| compound | case | functional | min. E_g^dir (G0W0, r2SCAN start) [eV] | difference between the direct and fundamental band gaps (G0W0 from r2SCAN) [eV] | measured |
|---|---|---|---|---|---|
| 2H-tungsten(IV) sulfide | start: r²SCAN | G₀W₀@r2SCAN | 2.26 | 0.70 | smallest direct gap 1.97 eV (roughly, as the A exciton's energy, at an unstated temperature, by spectroscopic ellipsometry, on exfoliated multilayer flakes) |